Computed values

Compound	Symmetry	experimental value	Method	Result
AgCs3Se	Pnma	-	HSE06	calculated minimum direct band gap 1.97 eV
Fe2Cs3S4	P2/m	-	r2SCAN	calculated minimum direct band gap 1.43 eV
zinc-blende ZnSe	F-43m	band gap 2.67 eV (cubic, 300 K)	r2SCAN	calculated minimum direct band gap 1.86 eV
CrFeO3	R-3	CrFeO3 (alloy, R-3c): band gap 1.67 eV (diffuse reflectance at room temperature)	r2SCAN+U	calculated minimum direct band gap 1.76 eV
perovskite thallium manganese fluoride	-	-	r2SCAN	calculated minimum direct band gap 2.74 eV
MgF2	Im-3m	MgF2 (P42/mnm): band gap 12.2 eV	PBE	calculated minimum direct band gap 6.66 eV
SnCdLi2Te4	I-42m	-	HSE06	calculated minimum direct band gap 1.62 eV; mass density 4.73 g cm⁻³; energy relative to competing phases -14 meV/atom
S2O7I3Cl3	P1	-	HSE06	calculated minimum direct band gap 3.07 eV